Computed values

| crystal | space group | case | theory | remark | result | measured |
|---|---|---|---|---|---|---|
| YMn2Si2 | I4/mmm, no. 139 | - | r2SCAN | - | mean energy of a set of vacancies 2.43 eV | - |
| ordered ReTe1.5Se0.5 | P-1, no. 2 | - | r²SCAN+rVV10 | - | field gradient Vzz (Se) -10.6 ×10²¹ V/m²; field gradient's asymmetry (Se) 0.08 | - |
| Bi3B5O12 | Pnma | Si on B's site, site 4c at 0.2 0.25 0.99, in the growth that favours it most | r²SCAN+rVV10 with HSE06 band edges | - | formation energy with Fermi level in mid gap 0.32 eV | - |
| (10-12) GeAsTe3 surface | P-31m, no. 162 | Te-terminated, with Te, GeAs, Te and Te beneath | r²SCAN+rVV10 | - | surface energy 0.29 J/m² | - |
| luzonite Cu3AsS4 | - | at a pressure of 3 GPa | HSE06 | - | theoretical smallest direct gap 1.052 eV | Cu3AsS4 (I-42m) at ambient pressure: band gap 1.2 eV |
| TiMo3CN3 | Pm-3m, no. 221 | - | HSE06 | without LO-TO splitting | top optical phonon 536 cm⁻¹ | - |
| RhSi/Si(110) interface, with interfacial Mo | - | - | r2SCAN | - | interface energy 1.03 J/m² | - |
| LuCu6O8I | Fm-3m | - | HSE06 | - | sizes of the largest moments within atomic spheres (Cu) 0.58 μB | - |
| Ag5Au6 | C2/m, no. 12 | - | r2SCAN | - | states at Fermi level with spin-orbit coupling 0.27 per eV per atom | - |
| Cu3SiSeS3 | Cm, no. 8 | - | r2SCAN | - | plasma frequency 2.53 eV; rms Fermi velocity 2.33 ×10⁵ m/s; resistivity times mean free path 19.7 ×10⁻¹⁶ Ω m²; lowest plasma frequency 2.39 eV; highest plasma frequency 2.77 eV; resistivity times mean free path along best axis 16.0 ×10⁻¹⁶ Ω m² | - |
| Sr2Pt5Cu5 | Pmmm, no. 47 | - | r2SCAN | - | absorption of a small sphere in water (400 to 700 nm) 16 μm²/μm³; absorption of a small sphere in water (700 to 1350 nm) 3.7 μm²/μm³ | - |
| TbDyNBrCl2 | C2/m, no. 12 | - | r²SCAN+rVV10 shifted to the HSE06 gap | - | refractive index at long wavelengths 2.05; electronic permittivity 4.19; refractive index at 589 nm 2.10; birefringence at long wavelengths 0.053; birefringence at 589 nm 0.062; Abbe number 26 | - |
| ZrNi/ZnO(10-10) interface | - | - | r²SCAN with HSE06 band edges | this method failed its lab check | electron barrier -0.30 eV; hole barrier 2.80 eV | - |
| VCr3Al2 | P4mm, no. 99 | - | r²SCAN + spin-orbit coupling | - | orbital moments (spins along c, V) -0.023 μB; orbital moments (spins along a, V) -0.017 μB | - |
| Zn3BeO4 | Pmn21 | - | HSE06 | - | electronic permittivity 3.55; refractive index 1.88; birefringence 0.021; reflectance below the gap 0.094; electronic polarisability 9.05 Å³ per formula unit | - |
| iron(II) iodide (FeI2) | C2/m, no. 12 | - | r²SCAN+U+rVV10 | - | mean Bader charge (Fe) 1.07 e; mean Bader charge (I) -0.54 e | - |
| Co3Sn5Ge | C2/m | - | r2SCAN | - | elastic constant (C46) 19.8 GPa | - |
| Cs3PdO2 | P42/mnm, no. 136 | - | r2SCAN | - | density 5.13 g/cm³; energy above competing phases 10 meV/atom; cohesive energy 2.97 eV/atom | - |
| 50.4Ta2O5·49.6ZrO2 glass | - | - | r²SCAN+rVV10 | a learned potential made the glass | density 7.109 g/cm³; Young's modulus 104.063 GPa; mean coordination of the cations 5.905; mean bond length 2.019 Å; formation energy -3.211 eV/atom | - |
| Ag3SbTe4 | C2/m, no. 12 | Bi-on-Te substitution (next to 4 Ag and 2 Sb), sublattice concentration 1/12 | PBEsol | - | density of states within about 0.4 eV of the Fermi level 0.429 states/eV per atom | - |
| BiGaO3 | Pcca, no. 54 | - | r2SCAN | - | electron density of states mass 0.36 m_e; effective density of conduction states at 300 K 5.5e+18 per cm³; distance to the next conduction band 1.62 eV; hole mass 1.6 m_e; hole density of states mass 2.5 m_e; effective density of valence states at 300 K 9.9e+19 per cm³ | - |
| fluorite calcium fluoride | - | complex formed by a Ca-site vacancy and a native F interstitial | r2SCAN | the host may rearrange around v_Ca–F_i(+1) | transition level above valence band (+1/0) 0.13 eV | - |
| LiBeP | P4/nmm | at 600 K | r2SCAN | - | median free path (heat carriers) 5.3 nm; median speed (heat carriers) 4.5 km/s; median lifetime (heat carriers) 1.3 ps | - |
| TiPTe | Immm, no. 71 | - | r2SCAN | - | plasma frequency 1.16 eV; rms Fermi velocity 3.54 ×10⁵ m/s; resistivity times mean free path 136 ×10⁻¹⁶ Ω m²; lowest plasma frequency 1.04 eV; highest plasma frequency 1.30 eV; resistivity times mean free path along best axis 113 ×10⁻¹⁶ Ω m² | - |